Computed values

At the r2SCAN+SOC level, Na replacing Ca (Na_{Ca}) in CaHfPd₆ (space group P4/mmm) (1/4 substitution) shows a D(E) averaged from about 0.4 eV below to about 0.4 eV above E_F of 0.600 states/eV per atom.
At the r2SCAN level, CaPd₂As₂ (space group P4/mmm) shows a formation energy of -0.77 eV per atom.
At the r2SCAN+rVV10 level, ZnGa₂O₄(110) on Nb(110) (remark: this method missed its lab check) shows a film material's bulk static relative permittivity normal to the interface of 10.5 and a bulk high-frequency dielectric constant of the film material along the film normal of 3.87.
At the r2SCAN level, Ag4AuGa4 (space group I4/mmm) shows an interband ε_2 at 3 eV of 8.9 and an interband ε_2 at 5 eV of 3.2.
According to r2SCAN, Mg₈PtBi₂ (space group C2/m) has a n(Pt 5d) per atom summed over filled states of 9.5, a barycentre of the filled part of the Pt 5d band referenced to the Fermi energy of -3.44 eV, a n(Bi 6s) per atom summed over filled states of 1.9, a barycentre of the filled part of the Bi 6s band referenced to the Fermi energy of -11.22 eV, a n(Bi 6p) per atom summed over filled states of 4.8 and a barycentre of the filled part of the Bi 6p band referenced to the Fermi energy of -2.70 eV.
According to r2SCAN, Ca₃Co₂Ge₄ (space group C2/m) has a minimum Co–Ge interatomic distance of 2.33 Å, a minimum Ca–Co interatomic distance of 3.01 Å and a minimum Ca–Ge interatomic distance of 3.03 Å.
According to r2SCAN+U shifted to the HSE06 gap, Fr₂K₄Fe₂O₅ (space group C2/m) has a photon energy at which the direct absorption coefficient reaches 1 μm⁻¹ of 3.11 eV, a calculated absorption onset relative to the band gap of 0.49 eV, a photon energy at which the direct absorption coefficient reaches 10 μm⁻¹ of 3.61 eV, an α_direct at λ = 589 nm of 0.00 per μm and an ideal PCE at 0.5 μm absorber thickness (direct transitions only) of 2.8 %.
According to PBEsol, hexagonal V₂N has a ρ_calc of 6.31 g cm⁻³, a decomposition energy ΔE_d (compound minus competing phases) of -120 meV per atom and a total DOS at the Fermi energy of 0.53 per eV per atom. When it is measured, the density is 5.99 g/cm³.
According to r2SCAN+rVV10, C3H19NNa2O12P2 (space group P-1) has a hole eff. mass (3° from [011]) of 6.2 m₀ and an effective mass of holes at 3° to the bc-plane normal of 21 m₀.
At the r2SCAN level, Ba₃AgAl₄ (space group Pmmn) shows a 11 component of the elastic stiffness tensor in Voigt notation of 47.3 GPa, a 12 component of the elastic stiffness tensor in Voigt notation of 20.2 GPa, a 13 component of the elastic stiffness tensor in Voigt notation of 22.8 GPa, a 22 component of the elastic stiffness tensor in Voigt notation of 46.3 GPa, a 23 component of the elastic stiffness tensor in Voigt notation of 14.8 GPa and a 33 component of the elastic stiffness tensor in Voigt notation of 69.0 GPa.
According to r2SCAN+rVV10, Li₂PdI₆ (space group P3̄1m) has an electron band mass of 1.90 m₀.
At the r2SCANh level, ordered Pb₂Hf₀.₁₂₅Ti₀.₈₇₅O₄ (space group Cm) (spin polarisation off) shows a ρ_calc of 7.17 g cm⁻³.
At the r2SCAN+rVV10 level, Ba₂PaAs₃ (space group C2/m) shows an energy separation ΔE to the next valence band of 0.05 eV.
At the HSE06 level, glassy Si₃₂La₄.₄O₄₉.₆N₁₄ (remark: a learned potential made the glass) shows a calculated bandgap with tail states of 4.681 eV.
According to r2SCAN, ordered CaIrGe₀.₅Si₀.₅ (space group P4mm) has a DOS(E_F) of 0.49 per eV per atom.
At the r2SCAN+U level, Ba₂VO₄ (space group P2₁/c) shows a volume per atom of 17.3 Å3/atom.
At the r2SCAN + SOC level, hole transport in ordered CuInTe₁.₅S₀.₅ (space group C2) (remark: The undoped crystal's own electrons and holes change the coefficient by 10 μV/K or more up to 10¹⁸ per cm³ at 600 K and up to 10¹⁹ at 900 K, and the second set's often at heavier doping and lower temperature too. Those values, of which some even have their sign reversed, hang on the gap, and on giving electrons and holes the same relaxation time. r2SCAN usually makes a gap too narrow. HSE06 gives these bands a gap of 0.85 eV) shows a Seebeck coefficient (1e+18 cm⁻³ doping, 300 K) of 453 uV/K, a Seebeck coefficient (1e+19 cm⁻³ doping, 300 K) of 267 uV/K, a Seebeck coefficient (1e+20 cm⁻³ doping, 300 K) of 119 uV/K and a Seebeck coefficient (1e+21 cm⁻³ doping, 300 K) of 46 uV/K.
According to HSE06, CdI2-type NiTe₂ has a calculated electronic band gap of 0.00 eV. In experiments on NiTe2 (P-3m1), the band gap is 0 eV (a metal, no gap).
At the r2SCAN+rVV10 level, Ag2CuSbO4 (space group P-1) shows a largest site-resolved magnetic moment of 0.94 μ_B, a magnetization of 0.00 T, an abs((N_↑ − N_↓)/(N_↑ + N_↓)) at E_F of 0.00 % and an energy advantage of parallel spin alignment over the best alternative arrangement of -22 meV per magnetic atom.
At the r2SCAN with HSE06 band edges level, amorphous Al₂O₃ with a crystalline NbAlC₂ overlayer (remark: a learned potential made the glass; doubtful) shows a Φ_Bp of 4.654 eV.
At the HSE06 + SOC level, chalcopyrite BeSiAs₂ shows a thermopower S (undoped, a direction, 900 K) of -61 uV/K and an intrinsic c-axis thermopower at 900 K of -55 uV/K.
At the r2SCAN+rVV10 level, In₂AsSe(110) surface (space group P4/mmm) shows a workfunction of 4.25 eV.
At the rVV10 level, C₄H₆Cl₁₀Ge₄ (space group P1̄) shows a minimum optical phonon frequency ω_min at the Γ point (imaginary modes negative) of 37.78 cm⁻¹.
According to r2SCAN+rVV10 with HSE06 band edges, Fm-3m PbS(110) on Fd-3m Ge(110), fit 3 has a ΔE_v (PbS relative to Ge) of -0.606 eV and a ΔE_c (PbS relative to Ge) of -0.833 eV.
According to r2SCAN, Pt₂CuAl₆ (space group P3̄m1) has a basal-plane ρ_e-ph at 300 K of 7.335 uOhm cm, a ρ_ph(300 K) along c of 11.00 uOhm cm, an electron-phonon mass enhancement parameter λ of 0.364 and a 300 K electron mean free path of 13.23 nm.
According to r2SCAN, Ag₄(SO₄)Te (space group P2₁3) has a mean force-constant self-term for Ag of 63 N/m, a mean force-constant self-term for Te of 105 N/m, a mean force-constant self-term for S of 1113 N/m and a mean force-constant self-term for O of 321 N/m.
According to r2SCAN+rVV10, Au(111) on Rb₂Te(111) (remark: this method failed a lab check: work of separation) has a work of separation W_sep of 0.525 J/m^2.
At the HSE06 + SOC level, holes in Sr3Se2S (space group P-3m1) shows a Seebeck coefficient (1e+18 cm⁻³ doping, 300 K) of 474 uV/K, a Seebeck coefficient (1e+19 cm⁻³ doping, 300 K) of 285 uV/K, a Seebeck coefficient (1e+20 cm⁻³ doping, 300 K) of 133 uV/K and a Seebeck coefficient (1e+21 cm⁻³ doping, 300 K) of 32 uV/K.
According to r2SCAN+rVV10, In6GaBi2 (space group Amm2) has a minimum In–Ga interatomic distance of 2.93 Å and a minimum In–Bi interatomic distance of 3.06 Å.
According to the study of doping limits (r2SCAN, against HSE06's band edges), Cd₂GeS₄ (space group I4̄) has a p-type doping limit relative to the valence band maximum of 0.88 eV and an n-type doping limit below the conduction band minimum of 0.20 eV.
At the r2SCAN level, Na₅CoO₂S(100) surface (space group P4/mmm) (outermost layer Na₂S, subsurface Na₃CoO₂, from the bulk band edges) shows an E_vac − E_VBM of 2.55 eV.
At the r2SCAN+rVV10 level, Pm-3n Mo3Ge(100) on Fm-3m MgSe(100) (remark: this method failed a lab check: work of separation) shows a work of separation W_sep of 1.27 J/m^2.